Calculated properties

Dy2O3 (P-3m1), at 600 K; DFT (r2SCAN); third-order force as a percentage of the second-order force for classical thermal displacements 21; four-phonon percentage of the total scattering rate of heat-carrying phonons 22; coherence contribution to lattice thermal conductivity in percent 15
CoSn3 (P21/m, #11); DFT (r2SCAN); density of states at the Fermi energy including spin-orbit interaction 0.37 per eV per atom
HoIrGe2 (Immm, #71), for T = 300 K; DFT (r2SCAN) (remark: metallic, and in good metals electrons carry most of the heat; the lattice part leaves out scattering by electrons, so may be too high); phonon thermal conductivity (κph) 4.6 W/mK; isotopically pure κph 4.7 W/mK; lattice thermal conductivity including grain-boundary scattering (100 nm grains) 2.9 W/mK; phonon thermal diffusivity Dph 2.2 mm²/s; constant-volume heat capacity 2.11 MJ/(m³ K); mode-heat-capacity-weighted average anharmonic linewidth as a percentage of frequency 0.88
indium orthoarsenate (I41/a, #88); DFT (r2SCAN); in-plane (ab) hole effective mass 3.2 m_0; mh* along c 13 m_0
HfPbGe2O8 (Cmm2, #35); DFT-PBEsol; lowest zone-centre optic mode frequency (negative when imaginary) 85.61 cm^-1
MgCdSn2P4 (I-4, #82); r²SCAN+rVV10; enthalpy of formation -0.28 eV/atom
NbO-type tungsten mononitride; DFT (r2SCAN); G-modulus 245 GPa; E-modulus 603 GPa; transverse contraction ratio 0.23; density 14.3 g/cm³; bulk modulus 374 GPa; elastic anisotropy (universal index) 0.46 [measured: WN (P-6m2): bulk modulus = 342 GPa (powder, hydrostatic volume compression); WN (hexagonal, P-6m2): density = 15940 kg/m³, or 15.94 g/cm³; WN (phase not stated): Young's modulus = 390 GPa (single crystal)]
Ni5Ag3 (Fmmm), -1.2% uniaxial strain along [100]; DFT-PBEsol; computed bandgap 0.00 eV
W2MoCo2Ni7 (C2/m, #12), -4.5% biaxial strain parallel to (010); DFT (r2SCAN); longest W bond length in the first coordination shell 2.679 Å; ε⊥ (normal to the (010) plane) 7.402 %
La6IrP2Se3 (C2/m, #12); r²SCAN+rVV10; g(EF) 0.46 per eV per atom
MgScAlO4 (Imma, #74); DFT (r2SCAN); band-gap shift per unit pressure 17.7 meV/GPa; computed slope of Eg versus the natural logarithm of volume -3.32 eV; computed aV (lowest direct gap) -3.32 eV; bulk modulus 187 GPa [measured: MgScAlO4 (rhombohedral YbFe2O4-type layered, R-3m): bulk modulus = 143 GPa (300 K, high-pressure synchrotron powder XRD)]
4H-SiC–amorphous Sc0.9Ta0.1O1.6 interface; r²SCAN with hybrid band edges (remark: a learned potential made the glass; this method failed a lab check: barrier for electrons); electron barrier height 0.425 eV
MgCd2Hg2S5 (R3m); PET-OMat-S (machine-learned potential); lowest zone-centre optic mode frequency (negative when imaginary) 21.02 cm^-1
Ta8Ni3Pt (I4122, #98); DFT-PBEsol; density of states N(E) averaged over approximately EF ± 0.4 eV 0.862 states/eV per atom; energy relative to the ordered P422 structure 2.547 meV per atom
LaYPdCu (Amm2); DFT (r2SCAN); unscreened plasma frequency 3.61 eV; rms electron group velocity at EF 3.72 ×10⁵ m/s; product of resistivity and mean free path 15.5 ×10⁻¹⁶ Ω m²; ωp,min 2.93 eV; maximum plasma energy ħω_p 4.01 eV; electrical resistivity times electron mean free path (ρ·λ) for transport along the best axis 12.5 ×10⁻¹⁶ Ω m²
high-pressure clinoenstatite (magnesium metasilicate) (C2/c, #15), Si_i; r²SCAN with HSE06 band edges; zero-phonon line for hole capture in charge state +2 3.51 eV; structural relaxation energy after a defect of charge +2 captures a hole 2.70 eV
Mg2NiBeGe2 (P-4m2, #115), (113) surface, non-spin-polarized; DFT (r2SCAN); work function 4.20 eV
CsRu(SO4)2 (R-3, #148), 99Ru Mössbauer spectrum; DFT (r2SCAN); Ru isomer shift relative to Ru metal -0.73 mm/s; Ru quadrupole interaction eQV_zz 1.37 mm/s; principal EFG component Vzz at the Ru site 17.6 ×10²¹ V/m²; EFG asymmetry parameter η at the Ru site 0.00
PbFe2V2O8F2 (C2/m, #12); r²SCAN+U; distance to the convex hull 22 meV per atom; density 4.87 g/cm³; DFT+SOC formation energy -2.124 eV/atom
InGa3PSb3 (Amm2, #38); DFT-PBEsol; bulk modulus 52 GPa
Sc2Al3Ge (R-3m, #166); DFT-PBEsol; density of states N(E) averaged over approximately EF ± 0.2 eV 0.365 states/eV per atom; shear modulus (VRH average) 71.66 GPa; polycrystalline Young's modulus (Hill) 171.3 GPa; C11 186.2 GPa; C12 47.42 GPa; C13 48.13 GPa
AcAsO (Cmcm, #63); DFT (r2SCAN); real part ε1 of the complex permittivity for 633 nm light 3.2; imaginary relative permittivity (2nk) at 633 nm 0.67
Mn2CoGe (F-43m, #216), biaxially strained by -3% in the (001) plane, cell otherwise fixed; DFT-PBEsol; computed bandgap 0.00 eV
Sc2MgO (R3m, #160); DFT (r2SCAN); density 3.11 g/cm³